Computed values

Calculations on CuAu-ordered GaAlN2 with DFT-PBEsol yield a lowest optical phonon at the zone centre (negative if imaginary) of 252.3 cm⁻¹, a mean electronic relative permittivity of 5.210, a long-wavelength refractive index (mean over directions) of 2.283 and a birefringence (extraordinary less ordinary index) of -0.006. In experiments on Al0.5Ga0.5N (alloy, P63mc), the electronic permittivity is 4.4 (film, in the basal plane, infrared ellipsometry).
Calculations on InB2P3 (I-4m2) with DFT-PBEsol yield a lowest optical phonon at the zone centre (negative if imaginary) of 83.17 cm⁻¹.
With PET-OMAD-S (machine-learned potential), we obtain for PbFCl-type LaOCl a lowest optical phonon at the zone centre (negative if imaginary) of 56.62 cm⁻¹.
Calculations on TiAl (P2/m) with DFT-PBEsol yield a lowest optical phonon at the zone centre (negative if imaginary) of 107.8 cm⁻¹.
With DFT-PBEsol, we obtain for rock-salt PbSe (Fm-3m) (+2.4% uniaxial strain along [001]) a lowest optical phonon at the zone centre (negative if imaginary) of -25.39 cm⁻¹.
With DFT-r2SCAN, we obtain for wurtzite InN (P6_3mc, #186) a lowest optical phonon at the zone centre (negative if imaginary) of 86.51 cm⁻¹.
With DFT-PBEsol, we obtain for InAlO3 (R3m, #160) (-0.5% (0001) biaxial strain) a lowest optical phonon at the zone centre (negative if imaginary) of 179.6 cm⁻¹, a mean lattice thermal conductivity at 300 K of 28.06 W/(m K), a lattice thermal conductivity across the c axis at 300 K of 30.50 W/(m K), a lattice thermal conductivity along the c axis at 300 K of 23.17 W/(m K) and a mean lattice thermal conductivity at 300 K with a single isotope of each element of 28.11 W/(m K).
Calculations on InBN2 (P-4m2, #115) with DFT-PBEsol yield a lowest optical phonon at the zone centre (negative if imaginary) of 243.8 cm⁻¹.
Calculations on hcp Ag ((0001) in-plane biaxial strain of +1%, no out-of-plane cell relaxation) with DFT-PBEsol yield a lowest optical phonon at the zone centre (negative if imaginary) of 72.34 cm⁻¹, a resistivity from phonons at 300 K (in the basal plane) of 2.215 μΩ cm, a resistivity from phonons at 300 K (along c) of 2.050 μΩ cm, an electron-phonon coupling constant λ of 0.152 and an electrons' mean free path at 300 K of 40.85 nm. Measurements on unstrained Ag (Fm-3m) find a resistivity of 1.59 μΩ cm (bulk) and an electron–phonon coupling constant of 0.11 (tunnelling). Measurements on unstrained Ag (fcc, Fm-3m) find a resistivity of 1.6 μΩ cm (293 K).
With DFT-r2SCAN, we obtain for TiAgIr2 (P4/mmm, #123) a lowest optical phonon at the zone centre (negative if imaginary) of 91.09 cm⁻¹.
With MACE-MPA-0 (machine-learned potential), we obtain for Cr4CN3 (Pm-3m, #221) (remark: not the ground state) a lowest optical phonon at the zone centre (negative if imaginary) of -134.9 cm⁻¹.
Calculations on Ta3WC2 (P3m1, #156) with DFT-r2SCAN yield a lowest optical phonon at the zone centre (negative if imaginary) of 72.99 cm⁻¹.
Calculations on NbMo3 (P4/mmm, #123) with DFT-r2SCAN yield a lowest optical phonon at the zone centre (negative if imaginary) of 166.8 cm⁻¹.
Calculations on BaAu2S2 (I4/mmm) with DFT-PBEsol yield a lowest optical phonon at the zone centre (negative if imaginary) of -118.7 cm⁻¹.
Calculations on BN (F-43m) (-1.5% biaxial strain in the (001) plane) with DFT-PBEsol yield a lowest optical phonon at the zone centre (negative if imaginary) of 1070 cm⁻¹.
With DFT-PBEsol, we obtain for K2PtBr4 (P4/mmm, #123) (+2% (001) biaxial strain) a lowest optical phonon at the zone centre (negative if imaginary) of 44.89 cm⁻¹.